Computed values

[BEEF-vdW] Pd3NiGe4 (Pm): density of states within about 0.2 eV of the Fermi level = 0.326 states/eV per atom
[r²SCAN+rVV10] VW2O8 (C2/m): exfoliation energy = 38.5 meV/Å², exfoliation energy without the dispersion term = 22.3 meV/Å²
[r²SCAN] Ta6Ni16Si7 (Fm-3m): unscreened plasma energy of free electrons = 1.76 eV, sunlight absorbed by an opaque piece = 43 %, daylight through a 10 nm film = 19 %, mean interband ε2 from 800 to 2500 nm = 44
[r²SCAN] Rh8SnGe2 (Immm): mean Bader charge (Rh) = -0.23 e, mean Bader charge (Sn) = 0.92 e, mean Bader charge (Ge) = 0.45 e
[HSE06] HfNbZrS6 (R3): density of states within about 0.2 eV of the Fermi level = 0.345 states/eV per atom
[isotropic Eliashberg theory in PBEsol] rock-salt ZrN (Fm-3m): superconducting temperature by isotropic Eliashberg theory = 8.4 K; vs experimental value: superconducting temperature = 10.7 K (B1, NaCl type)
[r²SCAN] Zr11Os4 (Fm-3m): volume = 20.4 Å³ per atom
[r²SCAN] (110) monoclinic ZrO2 surface, 7.3 Å film: surface ionization energy = 6.28 eV
[r²SCAN] Y3US6 (P21/m): magnetic moment = 0.00 μB per atom
[r²SCAN] GdYPt4Sn2 (P-6m2): magnetic moment = 0.00 μB per atom
[HSE06] CsClF6 (R-3): lowest optical phonon at the zone centre (negative if imaginary) = 30.86 cm⁻¹
[r²SCAN] Ca2Ni2Ge2N (C2/m): absorption of a small sphere in water (400 to 700 nm) = 23 μm²/μm³, absorption of a small sphere in water (700 to 1350 nm) = 6.9 μm²/μm³
[r²SCAN] Ho2Pd2In (P4/mbm): shear modulus = 37.4 GPa, Young's modulus = 99.2 GPa, Poisson ratio = 0.33, density = 10.2 g/cm³, hydrostatic bulk modulus = 95.9 GPa, universal anisotropy index = 0.26
[r²SCAN] CaIrP (Pmc21): formation energy = -1.07 eV per atom
[r²SCAN] LaAu3Bi (Cmcm): states at Fermi level with spin-orbit coupling = 0.40 per eV per atom
[r²SCAN] Mg2NiIr3Si4 (P-4m2): reflectance (450 nm) = 58 %, reflectance (550 nm) = 59 %, reflectance (633 nm) = 56 %, reflectance (650 nm) = 57 %
[r²SCAN] InRuO4 (P21/c): bulk modulus = 200 GPa
[r²SCAN] La4Mg3Ga (P4/mmm): resistivity times mean free path along worst axis = 37.4 ×10⁻¹⁶ Ω m²
[r²SCAN+rVV10] MgGa2Br8 (C2/c): quadrupole coupling size (Ga) = 16.9 MHz, highest NQR line (Ga) = 8.64 MHz
[HSE06] PbS (Cmcm): electronic permittivity = 11.5, refractive index = 3.40, birefringence = 0.607, reflectance below the gap = 0.297, electronic polarisability = 9.59 Å³ per formula unit; vs experimental value: PbS (Fm-3m): electronic permittivity = 17.2, refractive index = 3.91 (average index)
[r²SCAN] Y5MgRh6 (Immm): plasma frequency = 4.13 eV, rms Fermi velocity = 6.35 ×10⁵ m/s, resistivity times mean free path = 19.3 ×10⁻¹⁶ Ω m², lowest plasma frequency = 3.70 eV, highest plasma frequency = 4.49 eV, resistivity times mean free path along best axis = 17.2 ×10⁻¹⁶ Ω m²
[r²SCAN] GdNi3Al9 (R32): electrons outside the atoms per formula unit = 0.54
[r²SCAN] Zn3Al4 (C2/m): nearest neighbours (Zn–Zn) = 2.56 Å, nearest neighbours (Zn–Al) = 2.60 Å
[r²SCAN] LaPdAgZn (R3m): mean Bader charge (La) = 1.53 e, mean Bader charge (Pd) = -0.99 e, mean Bader charge (Ag) = -0.64 e, mean Bader charge (Zn) = 0.10 e